Ge2SSe (space group P3m1, #156) was studied in optPBE-vdW, where its computed width of the largest electronic gap close to E_F equals 0.322 eV and its computed energy gap between occupied and unoccupied states equals 0.322 eV. Experimentally, Ge2SSe (alloy, Pnma) has a band gap of 1.38 eV (polarised absorption and photoreflectance).
Within mBEEF, Ga3Al3PSb5 (space group Pmm2) is found to have a computed width of the largest electronic gap close to E_F of 0.768 eV and a computed energy gap between occupied and unoccupied states of 0.768 eV.
Within HSE, Al13Ge2P10Sb5 (space group P1) (close pair) is found to have a computed width of the largest electronic gap close to E_F of 0.732 eV and a computed energy gap between occupied and unoccupied states of 0.576 eV.
Within HSE, Cu substituting for Hg (next to 2 Se and 2 Te) in MgHg3Se2Te2 (space group Pmm2) (1 in 12) is found to have a computed width of the largest electronic gap close to E_F of 0.444 eV and a computed energy gap between occupied and unoccupied states of 0.000 eV.
MnAlGe (space group Pnma, #62) was studied in HSE, where its computed width of the largest electronic gap close to E_F equals 1.683 eV and its computed energy gap between occupied and unoccupied states equals 1.683 eV. Experiment gives MnAlGe (P4/nmm) a band gap of 0 eV (metallic, no gap).
Substitutional lead on the tantalum site (Pb_Ta) in M-type GdTaO4 (space group C2/c, #15) (substitution level 1/4) was studied in HSE, where its computed width of the largest electronic gap close to E_F equals 3.357 eV, its total spin moment per cell equals 27 μB and its max. atomic spin moment m_s equals 6.847 μB.
CdHg3STe3 (space group Amm2) was studied in PBEsol0 (remark: doubtful), where its computed width of the largest electronic gap close to E_F equals 0.626 eV and its computed energy gap between occupied and unoccupied states equals 0.626 eV.
A neutral Zn vacancy in BaCaZnS3 (space group Cmcm) (36-atom cell) was studied in HSE, where its computed width of the largest electronic gap close to E_F equals 2.014 eV, its total spin moment per cell equals 2 μB and its max. atomic spin moment m_s equals 0.363 μB.
Within optB88-vdW, HPbOI (space group Pnma) is found to have a computed width of the largest electronic gap close to E_F of 2.748 eV and a computed energy gap between occupied and unoccupied states of 2.748 eV.
Zr substituting for V in NbVO5 (space group Pnma) (1 in 4) was studied in HSE, where its computed width of the largest electronic gap close to E_F equals 2.423 eV and its computed energy gap between occupied and unoccupied states equals 0.000 eV.
Within HSE, Ga2Al2P3As (space group P3m1, #156) is found to have a computed width of the largest electronic gap close to E_F of 2.147 eV and a computed energy gap between occupied and unoccupied states of 2.147 eV.
RaCdSbF (space group P4/nmm, #129) was studied in HSE, where its computed width of the largest electronic gap close to E_F equals 0.749 eV and its computed energy gap between occupied and unoccupied states equals 0.749 eV.
Within GGA-PBEsol, substitutional arsenic on the sulfur site (As_S) (next to 2 Be) in BeHgZnS3 (space group Imm2, #44) (substitution level 1/15) is found to have a computed width of the largest electronic gap close to E_F of 0.907 eV and a computed energy gap between occupied and unoccupied states of 0.021 eV.
Within GGA-PBEsol, neutral bromine on the chlorine site (Br_Cl) in Rb2HfClBr5 (space group I4mm, #107) (supercell of 36 atoms) is found to have a computed width of the largest electronic gap close to E_F of 3.078 eV and a computed energy gap between occupied and unoccupied states of 3.078 eV.
Substitutional bismuth on the selenium site (Bi_Se) (site 1 of 2) in Cu3PS2Se2 (space group Pmn21, #31) (substitution level 1/8) was studied in ωB97X (remark: doubtful: the run may have ended in a false, metastable or unconverged electronic or spin state), where its computed width of the largest electronic gap close to E_F equals 1.188 eV, its computed energy gap between occupied and unoccupied states equals 0.000 eV, its total spin moment per cell equals 0.250 μB and its max. atomic spin moment m_s equals 0.097 μB.
post-perovskite MgGeO3 was studied in evGW@r²SCAN, where its computed width of the largest electronic gap close to E_F equals 6.020 eV and its computed energy gap between occupied and unoccupied states equals 6.020 eV. Experimentally, MgGeO3 (Pbca) has an optical gap of 5.68 eV (polycrystal, 295 K, diffuse reflectance).
Nb substituting for Si in CdI2-type SiS2 (space group P-3m1) (1 in 9) was studied in HSE06+D3(BJ), where its computed width of the largest electronic gap close to E_F equals 0.872 eV, its computed energy gap between occupied and unoccupied states equals 0.149 eV, its total spin moment per cell equals 1 μB and its max. atomic spin moment m_s equals 0.623 μB.
YCuF6 (space group R-3) was studied in r²SCAN+D3(BJ), where its computed width of the largest electronic gap close to E_F equals 5.715 eV and its computed energy gap between occupied and unoccupied states equals 2.071 eV.
Substitutional phosphorus on the nitrogen site (P_N) in Sr4N2BrI (space group R-3m, #166) (substitution level 1/8) was studied in HSE, where its computed width of the largest electronic gap close to E_F equals 2.627 eV and its computed energy gap between occupied and unoccupied states equals 2.627 eV.
Within DD-RSH-CAM, a neutral scandium vacancy (V_Sc) in ScBiO3 (space group R-3, #148) (supercell of 30 atoms) (remark: doubtful) is found to have a computed width of the largest electronic gap close to E_F of 1.768 eV.
A neutral hydrogen interstitial (H_i) in RaHN (space group I4mm, #107) (supercell of 24 atoms) was studied in DD-PBE0 (remark: doubtful), where its computed width of the largest electronic gap close to E_F equals 1.134 eV.
Within HSEsol, substitutional silver on the tungsten site (Ag_W) in WAlO4 (space group C2/m, #12) (substitution level 1/8) is found to have a computed width of the largest electronic gap close to E_F of 1.617 eV, a computed energy gap between occupied and unoccupied states of 1.617 eV, a total spin moment per cell of 1 μB and a max. atomic spin moment m_s of 0.520 μB.
Mg3Cd2HgTe6 (space group P3m1, #156) was studied in GGA-PBEsol, where its computed width of the largest electronic gap close to E_F equals 0.575 eV and its computed energy gap between occupied and unoccupied states equals 0.575 eV.
Within N12, Sn substituting for Ga in CsGaH4 (space group Pnma) (12.5% Sn) is found to have a computed width of the largest electronic gap close to E_F of 2.651 eV and a computed energy gap between occupied and unoccupied states of 0.342 eV.
Ca3MgO4 (space group Cmmm) was studied in GW (G₀W₀@PBEsol), where its computed width of the largest electronic gap close to E_F equals 5.891 eV and its computed energy gap between occupied and unoccupied states equals 5.891 eV.
Within HSE, MgSO4 (space group Pmn21, #31) is found to have a computed width of the largest electronic gap close to E_F of 7.811 eV and a computed energy gap between occupied and unoccupied states of 7.811 eV.